Computed values

Task: estimate the r2SCAN+rVV10 result for B3 magnesium selenide.
Answer: volume 26.1 Å^3/atom

Task: estimate the DFT-r2SCAN result for PbBe4TiO7 in No. 216.
Answer: volume 8.8 Å^3/atom

Task: estimate the r2SCAN+SOC result for Ca2PtAu in Amm2.
Answer: volume 23.9 Å^3/atom

Task: estimate the r2SCAN+D3(BJ) result for elemental selenium (Se) in No. 166.
Answer: volume 26.1 Å^3/atom
Experimentally, Se (P21/c) has a volume of 30.28 Å³/atom (diffraction).

Q: What does DFT-r2SCAN give for In7Pa3O18 in No. 2?
A: The volume is 13.1 Å^3/atom.

Task: estimate the SOGGA result for BaCu2P2 in No. 139.
Answer: volume 18.1 Å^3/atom

Q: What does HSEsol give for Ti3Mo4 in No. 139?
A: The volume is 15.5 Å^3/atom.

Task: estimate the DFT-r2SCAN result for Pd12Au3Sn in P4/mmm.
Answer: volume 15.6 Å^3/atom

Q: What does DFT-r2SCAN give for AuSi4Sb2 in No. 12 (+2% (001) biaxial strain)?
A: The volume is 22.4 Å^3/atom.

Q: What does DFT-r2SCAN give for Ba4Mg4AlGa3 in I4mm?
A: The volume is 31.0 Å^3/atom.

Q: What does DFT-r2SCAN give for CaAl4O7 in C2/c?
A: The volume is 12.4 Å^3/atom.
Experiment gives CaAl4O7 (C2/c) a volume of 12.42 Å³/atom (295 K, diffraction).

Task: estimate the DFT-r2SCAN result for Li2CdZn2SnS6 in P-4.
Answer: volume 21.7 Å^3/atom

Task: estimate the r2SCAN+U result for Li3V5O8 in No. 12.
Answer: volume 9.2 Å^3/atom

Task: estimate the PBEsol+D3 result for SrMg2Bi2 in No. 139 (-1% (001) biaxial strain).
Answer: volume 29.5 Å^3/atom

Task: estimate the r2SCAN+U result for LiPbCoO4 in No. 74.
Answer: volume 11.6 Å^3/atom

Task: estimate the r2SCAN+rVV10 result for MgZrSnO4 in P21/c.
Answer: volume 12.9 Å^3/atom

Q: What does r2SCAN+rVV10 give for Tl4TeBrF in No. 11?
A: The volume is 30.8 Å^3/atom.

Q: What does DFT-r2SCAN give for K3PaO4 in No. 65?
A: The volume is 18.2 Å^3/atom.

Q: What does DFT-PBEsol give for Cu2CaSiS4 in No. 121?
A: The volume is 19.2 Å^3/atom.

Task: estimate the DFT-r2SCAN result for ScIn3S6 in No. 11.
Answer: volume 21.0 Å^3/atom

Task: estimate the r2SCAN+rVV10 result for GdGaCl in No. 164.
Answer: volume 24.4 Å^3/atom

Q: What does DFT-r2SCAN give for K3HgPb4 in No. 59?
A: The volume is 39.1 Å^3/atom.

Task: estimate the HISS result for BaLaPd6Au4 in Immm.
Answer: volume 20.1 Å^3/atom

Task: estimate the DFT-r2SCAN result for FeNbF6 in No. 225.
Answer: volume 16.0 Å^3/atom
Measurements on FeNbF6 (R-3) find a volume of 14.85 Å³/atom (diffraction).